Experimental results

- Ba2Re6S11 (R-3c, hexagonal axes, 114 atoms per cell, diffraction): unit-cell volume (measured) 2327 Å³
- ThFe4As12 (filled skutterudite, Im-3, Z = 2, single crystal): unit-cell volume (measured) 571.2 Å³
- Co (Fm-3m, 4 atoms per cell): unit-cell volume (measured) 44.36 Å³
- Y2Fe3Si5 (Sc2Fe3Si5 type, P4/mnc, Z = 4): unit-cell volume (measured) 595.1 Å³
- NbB2 (AlB2-type hexagonal, P6/mmm, Z = 1, ceramic, X-ray diffraction): unit-cell volume (measured) 27.38 Å³
- H8C2N4O3 (P21/c, Z = 4, 293 K, diffraction): unit-cell volume (measured) 588.3 Å³
- CsBiF6 (R-3, hexagonal axes, 24 atoms per cell, powder): unit-cell volume (measured) 450.4 Å³
- U3Si (I4/mcm, Z = 4, diffraction): unit-cell volume (measured) 316.3 Å³
- ErBa2Cu3O6 (tetragonal, P4/mmm, Z = 1, oxygen content approximately 6): unit-cell volume (measured) 174.8 Å³
- HgBr (I4/mmm, 8 atoms per cell, diffraction): unit-cell volume (measured) 241.5 Å³
- TbCo3B2 (P6/mmm, Z = 1, diffraction): unit-cell volume (measured) 66.43 Å³
- Sr2LuSbO6 (cubic, Fm-3m, Z = 4): unit-cell volume (measured) 549 Å³